Computed values

Task: estimate the DFT (r2SCAN) result for monoclinic Ca₃Ir₄In₇ (space group C2/m, #12).
Answer: volume-normalized absorption cross section of a small nanosphere in water (400–700 nm) 21 μm²/μm³ and volume-normalized absorption cross section of a small nanosphere in water (700–1350 nm) 5.0 μm²/μm³

Task: estimate the hybrid DFT (HSE06) result for CdAlSiN3 (space group P21) (+3% biaxial strain in the (100) plane).
Answer: theoretical electronic band gap 3.10 eV

Q: What does Boltzmann equation in r2SCAN give for zinc-blende boron monophosphide?
A: The coherence fraction κ_C/(κ_P + κ_C) at room temperature from r2SCAN BTE calculations is 0.00 %, the ratio of maximum to minimum directional lattice thermal conductivity at room temperature from the Boltzmann transport equation with the r2SCAN functional is 1.00, the lowest principal lattice thermal conductivity at room temperature from the phonon Boltzmann equation with r2SCAN force constants is 469.91 W/mK, the mean relative spectral width of the phonon modes at room temperature from Boltzmann transport theory at the r²SCAN level is 0.10 % and the average lattice thermal conductivity at room temperature (r2SCAN) is 469.91 W/mK.
In experiments on it, the thermal conductivity is 490 W/(m K) (295 K, time-domain thermoreflectance).

Task: estimate the DFT (r2SCAN) result for tetragonal Sc₅AlSb₂ (space group I4/mcm, #140).
Answer: electronic density of states N(E_F) with SO coupling 0.67 per eV per atom

Task: estimate the DFT (r2SCAN) result for YPt2Au3 (space group Imm2).
Answer: mean atomic volume 18.6 Å^3/atom

Q: What does r2SCAN+SOC give for the (112̄0) surface plane of hexagonal ZrAuIn (space group P6₃mc, #186) (6.9 Å film)?
A: The DOS near E_F (about ±0.2 eV) is 0.866 states/eV per atom.

Q: What does DFT (r2SCAN) give for monoclinic dirubidium rhodizonate (space group C2/m, #12)?
A: The mean onsite force constant of the rubidium atoms is 32 N/m, the mean onsite force constant of the carbon atoms is 761 N/m and the mean onsite force constant of the oxygen atoms is 419 N/m.

Q: What does hybrid DFT (HSE06) give for full-Heusler NbFe₂Al (space group Fm3̄m, #225)?
A: The theoretical minimum direct band gap is 1.173 eV.